Q: What conventional cell volume has been measured for LaPtSi (I41md, Z = 4, polycrystal, powder XRD)?
A: 262.4 Å³, or 21.87 Å³ per atom.

Task: give the experimental result for Th2N2Se (Ce2O2S type, P-3m1, 5 atoms per cell, X-ray diffraction).
Answer: conventional cell volume 100.6 Å³, or 20.12 Å³ per atom

Q: What conventional cell volume has been measured for TbSb (cubic, Fm-3m, Z = 4)?
A: 234.9 Å³, or 29.36 Å³ per atom.

Task: give the experimental result for PbWO4 (I41/a, 24 atoms per cell, 290 K, diffraction).
Answer: conventional cell volume 360.9 Å³, or 15.04 Å³ per atom

Q: What conventional cell volume has been measured for Be3Al2Si6O18 (beryl, P6/mcc, 58 atoms per cell)?
A: 679.7 Å³, or 11.72 Å³ per atom.

Task: give the experimental result for KNb4O5F (P4/mmm, Z = 1, diffraction).
Answer: conventional cell volume 144.6 Å³, or 13.15 Å³ per atom

Task: give the experimental result for TbCd3 (P63/mmc, Z = 2, diffraction).
Answer: conventional cell volume 184.9 Å³, or 23.12 Å³ per atom

Q: What conventional cell volume has been measured for Ni3Sb (cubic, Fm-3m, 16 atoms per cell)?
A: 223.2 Å³, or 13.95 Å³ per atom.